LiSc(CN2)2 (C2/m) by PBEsol → total (electronic + ionic) dielectric constant 14
AlBN2 (P3m1), -3.6% biaxial strain in the (0001) plane by PBE → total (electronic + ionic) dielectric constant 10
calcite-type GaBO3 (R-3c) by r2SCAN → total (electronic + ionic) dielectric constant 10
TaO4Cl (P2_1) by r2SCAN+rVV10 → total (electronic + ionic) dielectric constant 28
Na2TeI2Cl4 (C2/m) by r2SCAN+rVV10 → total (electronic + ionic) dielectric constant 12
Na4Mg3ZnAs4 (I-42m) by PBEsol (remark: doubtful) → total (electronic + ionic) dielectric constant 18
GaScYN3 (P3m1) by PBEsol → total (electronic + ionic) dielectric constant 50
K2NaAlF6 (Fm-3m), +1.5% biaxial strain in the (111) plane by PBE → total (electronic + ionic) dielectric constant 8
Li3As (P6/mmm) by LDA (remark: doubtful) → total (electronic + ionic) dielectric constant 8
ordered Sn0.2Si0.8C (I-4m2), +3.6% shear strain between [100] and [001] by PBE (remark: doubtful) → total (electronic + ionic) dielectric constant 11
CdTe (P6_422) by r2SCAN+rVV10 → total (electronic + ionic) dielectric constant 18; vs experimental value: CdTe (zincblende, F-43m): static permittivity 10.2 (300 K)
Cd2SrAs2 (P-3m1) by r2SCAN → total (electronic + ionic) dielectric constant 20
PbSb2O6-type CaSb2O6 (P-31m), +0.75% uniaxial strain along [1-100] by PBEsol → total (electronic + ionic) dielectric constant 10
Na2PdC4N4 (I4_1/a) by HSE06 → total (electronic + ionic) dielectric constant 6
3C-AlN, +2.25% biaxial strain in the (111) plane by PBEsol → total (electronic + ionic) dielectric constant 9; vs experimental value: AlN (F-43m): static permittivity 8.07 (film, from the ellipsometric dielectric function)
Al2InP3 (P3m1), +2% uniaxial strain along [1-100], other dimensions held by PBE → total (electronic + ionic) dielectric constant 12